[optPBE-vdW] Nb3MoRu [Cmcm], (010) surface plane, 16.1 Å film: electronic DOS in a window of about ±0.2 eV centered on the Fermi energy = 0.905 states/eV per atom
[PBEsol] Mo2VSi2 [P4/mbm]: electronic DOS in a window of about ±0.2 eV centered on the Fermi energy = 0.840 states/eV per atom
[HSE06] CuZn3 [I4/mmm]: electronic DOS in a window of about ±0.2 eV centered on the Fermi energy = 0.234 states/eV per atom, mean magnitude of the group velocity on the Fermi surface = 12.01 10⁵ m/s
[rVV10] TaN2F4 [P-1]: electronic DOS in a window of about ±0.2 eV centered on the Fermi energy = 0.683 states/eV per atom
[r2SCAN] LaScP2 [R-3m]: electronic DOS in a window of about ±0.2 eV centered on the Fermi energy = 0.088 states/eV per atom
[r2SCAN] BaPt2B2C [I4/mmm]: electronic DOS in a window of about ±0.2 eV centered on the Fermi energy = 0.150 states/eV per atom, unscreened plasma energy averaged over polarisation directions = 3.518 eV, in-plane Drude plasma frequency = 3.526 eV, Drude ħω_p (c-axis component) = 3.503 eV, directionally averaged resistivity–mean free path product = 28.37 10⁻¹⁶ Ω m², resistivity–mean free path product in the basal plane = 28.90 10⁻¹⁶ Ω m²
[r2SCAN] Cu2Al3 [P-3m1]: electronic DOS in a window of about ±0.2 eV centered on the Fermi energy = 0.208 states/eV per atom
[optB86b-vdW] YCu4P2 [P42/mnm], (001) surface plane, 9.4 Å film: electronic DOS in a window of about ±0.2 eV centered on the Fermi energy = 0.356 states/eV per atom
[r2SCAN] Ni3Fe [Pmmn], -3% biaxial strain in the (001) plane, other dimensions held: electronic DOS in a window of about ±0.2 eV centered on the Fermi energy = 0.631 states/eV per atom, near-EF spin polarization = -60.35 %, maximum site-projected spin moment = 2.979 μB [experiment: unstrained Ni3Fe (Pm-3m): ordered moment 2.97 μB (for Fe, neutron diffraction)]
[optB86b-vdW] HfSn2Se5Te [Cm]: electronic DOS in a window of about ±0.2 eV centered on the Fermi energy = 0.247 states/eV per atom
[r2SCAN] ScMnIr [Imma]: electronic DOS in a window of about ±0.2 eV centered on the Fermi energy = 0.664 states/eV per atom, maximum site-projected spin moment = 3.101 μB
[PBEsol] Co3Ru7 [C2/m], on the lattice of Co3Ni7: electronic DOS in a window of about ±0.2 eV centered on the Fermi energy = 0.821 states/eV per atom